First-principles data

orthorhombic Mg2AlO2(BO3) (Pbam) was studied in DFT (r2SCAN), where its average QTAIM atomic volume of Mg equals 4.4 Å³, its average QTAIM atomic volume of Al equals 3.3 Å³, its average QTAIM atomic volume of B equals 1.5 Å³ and its average QTAIM atomic volume of O equals 13.4 Å³.

Within DFT (r2SCAN), the trigonal Sc6Ga2O(20-21) surface (P-3m1) (remark: on (20−21), with the saddle 0.03 eV below the gas) is found to have a r2SCAN H2(g) dissociative chemisorption barrier of 0 eV.

The (10-10) surface of LiClO4·3H2O (P63mc) (ending in half a plane of Li over 2 H, from the bulk band edges) was studied in r2SCAN+rVV10, where its VBM depth below vacuum equals 7.88 eV.

tetragonal Cu2Ag (I4/mmm) was studied in DFT (r2SCAN), where its total magnetic moment per atom equals 0.00 μB per atom.

The 193Ir Mössbauer parameters of orthorhombic Ti5Ir6Al (Immm) was studied in DFT (r2SCAN), where its site-averaged isomer shift δ_IS (rel. to Ir metal) equals 1.01 mm/s.

Within DFT (r2SCAN), trigonal V3Ni4Ga2 (P-3m1) is found to have an elastic stiffness C11 of 326 GPa, an elastic stiffness C12 of 150 GPa, an elastic stiffness C13 of 115 GPa, an elastic stiffness C33 of 361 GPa, an elastic stiffness C44 of 50.6 GPa and an elastic stiffness C14 of -52.4 GPa.

Within DFT (r2SCAN), orthorhombic SrSbO2Cl (Cmcm) (absolute temperature 600 K) is found to have a phonon frequency below which 50% of the heat is carried for a grain size of 100 nm of 75 cm⁻¹ and a phonon frequency below which 90% of the heat is carried for a grain size of 100 nm of 406 cm⁻¹.

Within DFT (r2SCAN), orthorhombic SrB4S7 (Pmn21) (absolute temperature 600 K) is found to have an a-axis lattice thermal conductivity of a single 100 nm grain of 1.4 W/(m·K), an intragrain lattice thermal conductivity along b for a grain size of 100 nm of 2.2 W/(m·K) and a c-axis κ_ph within one 100 nm crystallite of 2.4 W/(m·K).

orthorhombic YSn2 (Cmcm) was studied in DFT (r2SCAN), where its calculated band gap equals 0.00 eV.

tetragonal Be2SeS (P-4m2) was studied in DFT (r2SCAN), where its α_e equals 0.419, its conduction-band polaron binding energy equals 32 meV, its electron effective mass including polaronic renormalisation equals 0.37 m_e, its hole Fröhlich parameter α_h equals 0.575, its h⁺ polaron binding energy equals 45 meV and its polaronic hole mass equals 0.62 m_e.

monoclinic PtAu3 (C2/m) was studied in DFT (r2SCAN), where its optical dielectric constant (real part, 633 nm) equals -8.8 and its ε″(633 nm) equals 16.

Within r2SCAN+rVV10, monoclinic PbNd2Si2Se8 (Cc) is found to have a bulk modulus of 42 GPa.

monoclinic Pb2MgSnCl8 (P2/m) was studied in hybrid DFT (HSE06), where its calculated band gap equals 3.65 eV.

orthorhombic Ba3Mg4Pd4 (Immm) was studied in DFT (r2SCAN), where its unscreened plasma energy of the conduction electrons equals 3.49 eV, its lowest of the three principal unscreened plasma energies equals 2.45 eV, its lowest plasmon energy equals 6.64 eV, its −ε_1/ε_2 at 633 nm equals 0.33, its fraction of incident sunlight absorbed by an opaque specimen equals 42 % and its visible light transmittance of a 10 nm film equals 36 %.

tetragonal MgInAlTe4 (I-4) was studied in PET-OMat-S (machine-learned potential), where its lowest zone-center optical phonon frequency (negative if imaginary) equals 52.01 cm⁻¹.

Within r2SCAN+rVV10, monoclinic Y4NiTe2Se (P2/m) is found to have an elastic stiffness C44 of 45.6 GPa, an elastic stiffness C55 of 43.0 GPa, an elastic stiffness C66 of 34.0 GPa, an elastic stiffness C15 of -11.0 GPa, an elastic stiffness C25 of 18.2 GPa and an elastic stiffness C35 of -1.7 GPa.

In the lab, unstrained TaCo2Al (Fm-3m) shows a saturation moment per atom of 0.375 μB. Within PBEsol+SOC, cubic TaCo2Al (Fm-3m) (biaxially strained by -1% in the (001) plane) (remark: doubtful: the smearing may have much effect on the result) is found to have a total magnetic moment per atom of 0.47 μB per atom.

trigonal Ga5AlN4As2 (P3m1) was studied in MACE-MPA-0 (machine-learned potential), where its lowest zone-center optical phonon frequency (negative if imaginary) equals 10.37 cm⁻¹.

Within DFT (r2SCAN), Hf3Zr3GeSb2 (P-62m) is found to have a volume-normalized absorption cross section of a small nanosphere in water (400–700 nm) of 18 μm²/μm³ and a volume-normalized absorption cross section of a small nanosphere in water (700–1350 nm) of 3.6 μm²/μm³.

Within hybrid DFT (HSE06), tetragonal Mg8ZnV6O24 (I-4) (temperature: 300) is found to have a κ_L along the highest-κ_L direction (BTE, HSE06, 300 K) of 3.27 W/(m·K), an average lattice thermal conductivity without isotope scattering at 300 K from the Boltzmann transport equation using HSE06 of 2.82 W/(m·K), a four-phonon scattering rate normalized to the total rate for heat-carrying phonons at 300 K (BTE at the HSE06 level) of 4.9 %, a phonon mean-free-path at a normalised accumulated thermal conductivity of 0.5 at 300 K (Peierls–Boltzmann equation, HSE06) of 20.0 nm, an a-axis lattice thermal conductivity at 300 K (BTE, HSE06) of 3.27 W/(m·K) and a HSE06 phonon thermal conductivity in the b direction at 300 K from Boltzmann transport theory of 3.27 W/(m·K).

tetragonal In4GaP4As (I-4m2) (at 0.5 GPa) was studied in DFT (LDA), where its average volume per atom equals 24.1 Å3/atom.

Within GW (G0W0@HSE06), orthorhombic KTlSSe (I212121) is found to have a calculated minimum direct band gap of 2.083 eV.

Within DFT (r2SCAN), tetragonal Ca2Pd4GaSi3 (P-4m2) is found to have a spectral reflectance R(λ) at 450 nm of 61 %, a spectral reflectance R(λ) at 550 nm of 71 %, a spectral reflectance R(λ) at 633 nm of 67 % and a spectral reflectance R(λ) at 650 nm of 67 %.

Y3Ir7Ga2 (R-3m) was studied in DFT (r2SCAN), where its average QTAIM atomic volume of Y equals 14.4 Å³, its average QTAIM atomic volume of Ir equals 20.2 Å³ and its average QTAIM atomic volume of Ga equals 12.1 Å³.

Within DFT (r2SCAN), a vacancy of O next to a vacancy of O in wurtzite BeO (P63mc) (remark: v_O–v_O(+4) may not be converged) is found to have a (4+/2+) charge transition level above the VBM of 1.97 eV.

cubic Sc3SiC (Pm-3m) was studied in DFT-PBEsol, where its bulk modulus equals 116 GPa.

Within r2SCAN+U, monoclinic MnO(SeO4) (C2/c) is found to have a Curie–Weiss temperature of -287 K.

Within PBEsol+DMFT at 600 K, paramagnetic, SmMn7O12 (Im-3) (remark: 4f moments left out; 4f levels left out) is found to have a maximum DMFT instantaneous local moment √⟨m_z²⟩ of 4.04 Bohr magnetons, a largest long-time local moment (z component, paramagnetic DMFT) of 3.96 Bohr magnetons and a gap in the paramagnetic DMFT spectral function of 0.0 eV.

Within DFT (r2SCAN), monoclinic CaCoN3 (C2/m) is found to have a lattice vibrational free energy at 50 K of 79 meV atom⁻¹, a lattice vibrational free energy at 100 K of 78 meV atom⁻¹, a lattice vibrational free energy at 200 K of 67 meV atom⁻¹, a lattice vibrational free energy at 298 K of 49 meV atom⁻¹, a lattice vibrational free energy at 600 K of -41 meV atom⁻¹ and a lattice vibrational free energy at 1000 K of -213 meV atom⁻¹.

Within DFT (r2SCAN), the La_Hf–S_O pair in baddeleyite-type hafnia (remark: the host may rearrange around La_Hf–S_O(+3); a level of La_Hf–S_O may be missing) is found to have a binding energy of the complex (energy cost of separating the pair) for La_Hf′ + S_O^{••••} ⇌ (La_Hf-S_O)^{•••} of 1.49 eV.

hexagonal arsenic(V) oxide (P63/mmc) was studied in SOGGA11, where its calculated minimum direct band gap equals 1.840 eV.

Experimentally, SnTe (Fm-3m) has an electronic permittivity of 45. Experimentally, SnTe (rock salt, Fm-3m) has a refractive index of 6.5 (300 K). Within r2SCAN and r2SCAN+rVV10, orthorhombic tin(II) telluride (Pnma) is found to have a high-frequency dielectric constant ε_∞ of 20.3, an ionic contribution to the dielectric constant of 18.0, a refraction index of 4.50, a birefringence of 0.729, a below-gap reflectance of 0.405 and a clamped-ion polarisability of 13.3 Å³ per formula unit.